DFT results

formula, symmetry, case, experiment, theory, remark, net magnetic moment [μB/atom]
Cu2Mg(PO4)2, C2, -, -, r2SCAN, -, 0.00
CrRh2Se4, C2/m, spins up-up-down, -, HSE06, -, 0.19
Ce2BiSbSe2, "P-4m2, No. 115", -, -, r2SCAN+rVV10, -, 0.00
Sc3Si, "Pnma, No. 62", -, -, r2SCAN, -, 0.00
D022-Mn3Ga, "I4/mmm, No. 139", -1% uniaxial strain parallel to [001], "unstrained Mn3Ga (tetragonal D0_22, I4/mmm): saturation moment per atom 0.25 μB (approximate value)", WC, -, 0.44
Ta2FeSi2, "C2/m, No. 12", -, -, r2SCAN, -, 0.00
Mn2CoGe, F-43m, +3% shear strain between [110] and [001], "unstrained Mn2CoGe (F-43m): saturation moment per atom 0.7475 μB (polycrystal, 5 K, SQUID)", PBEsol, doubtful, 0.75
Li3ScTi2S6, "P-1, No. 2", -, -, r2SCAN, -, 0.00
YGa, "Cmcm, No. 63", -, -, B3LYP, -, 0.00
InAlSiTe4, "I222, No. 23", -, -, r2SCAN+rVV10, -, 0.00
NiBeSi, "P4/nmm, No. 129", -, -, r2SCAN, the magnetic order is undecided, 0.04
ZnPaMo2O8, "I-4, No. 82", -, -, r2SCAN+U, -, 0.25
SrCo2(HAsO4)(AsO4)(OH)·H2O, "P21/c, No. 14", -, -, r2SCAN+U, -, 0.00
CdNiGa4O8, "R3m, No. 160", -, -, r2SCAN+U, -, 0.00
FeCo2Pd, "P4/mmm, No. 123", -, -, r2SCAN-L, -, 1.63
Cr3V(PO4)6, "P1, No. 1", -, -, r2SCAN+U, -, 0.15
Ni5Ag3, "Cmmm, No. 65", same cell size and shape as Ni5Cu3, -, HSE06, doubtful: it relaxed to a cell whose proportions differ from the given one's by over 8%, 0.52
Gd2CuO4, I4/mmm, -, -, r2SCAN, -, 0.00
Rb2AcF6, "Immm, No. 71", -, -, r2SCAN, -, 0.11
CuPuCl4, C2/c, -, -, r2SCAN+rVV10, -, 0.83
FeCoNi, "I4mm, No. 107", -, "Fe0.333Co0.333Ni0.333 (alloy, Fm-3m): saturation moment per atom 1.702 μB (5 K, SQUID magnetometry)", PBEsol+SOC, -, 1.60
Mg3Rh2Sb4, P3m1, -, -, r2SCAN+rVV10, -, 0.00
Sc5Sn2, C2/c, -, -, r2SCAN, -, 0.28
Ti3In, "I4/mmm, No. 139", -, -, r2SCAN, -, 0.00
Li3ScCd4, "P4/mmm, No. 123", -, -, r2SCAN, -, 0.05
CoAl2Se4, "R-3m, No. 166", -, -, r2SCAN+rVV10, -, 0.00
FeMoO4, P-1, -, -, r2SCAN+U, -, 0.00
SiC, "Pa-3, No. 205", -, -, r2SCANh, -, 0.00
VMnPt4Al2, "P4mm, No. 99", sheared by +1.5% between the [100] and [001] axes, -, HSE06, -, 0.00
MnHgF2, "C2/m, No. 12", under biaxial strain of +3% in the (001) plane, -, HSE06, -, 0.00
Hf2CoSb, "P21/m, No. 11", -, -, r2SCAN, -, 0.00
LaBi2Te4I, "P3m1, No. 156", -, -, optB86b-vdW, -, 0.00